Benchmark for Mg2V2O7 (P-1)

### Static dielectric constant
| source | value | notes |
|---|---|---|
| DFT (PBEsol) | 12.6 | calculated |
| DFT (r2SCAN) | 11.83 | calculated |
| expt. | 10.5 | polycrystal, microwave dielectric measurement |

### Density
| source | value | notes |
|---|---|---|
| hybrid DFT (HSE06) | 3.259 g/cm³ | calculated |
| DFT (PBEsol) | 3.287 g/cm³ | calculated |
| DFT (r2SCAN) | 3.285 g/cm³ | calculated |
| expt. | 3.1 g/cm³ | triclinic, observed density |
| expt. | 3.26 g/cm³ | triclinic, calculated from X-ray cell |

### Heat capacity at 300 K
| source | value | notes |
|---|---|---|
| r2SCAN, quasi-harmonic to first order, at constant pressure, with the electrons' part, if any | 201.3 J/(K mol Mg2V2O7) | calculated |
| DFT (r2SCAN) | 201.3 J/(K mol Mg2V2O7) | calculated |
| expt. | 203.47 J/(mol K) | heat capacity, triclinic, 298 K |

### Formation energy
| source | value | notes |
|---|---|---|
| DFT (PBEsol) | -2.627 eV/atom | calculated |
| DFT (r2SCAN) | -2.774 eV/atom | calculated |
| expt. | -2835.9 kJ/mol, or -2.672 eV/atom | formation enthalpy, triclinic, 298 K |
| expt. | -2835 kJ/mol, or -2.671 eV/atom | formation enthalpy, 298 K, Kubaschewski's thermochemical tables |

### Volume
| source | value | notes |
|---|---|---|
| r2SCAN+rVV10 | 11.91 Å³/atom | calculated |
| SevenNet-0+D3(BJ) (machine-learned potential) | 12.19 Å³/atom | calculated |
| DFT (PBEsol) | 12.08 Å³/atom | calculated |
| SevenNet-0 (machine-learned potential) | 12.67 Å³/atom | calculated |
| hybrid DFT (HSE06) | 12.16 Å³/atom | calculated |
| MACE-MPA-0 (machine-learned potential) | 12.81 Å³/atom | calculated |
| PET-MAD-S 1.6 (machine-learned potential) | 12.13 Å³/atom | calculated |
| DFT (r2SCAN) | 12.06 Å³/atom | calculated |
| HISS | 11.99 Å³/atom | calculated |
| PET-OMAD-S (machine-learned potential) | 12.06 Å³/atom | calculated |
| expt. | 12.13 Å³/atom | diffraction |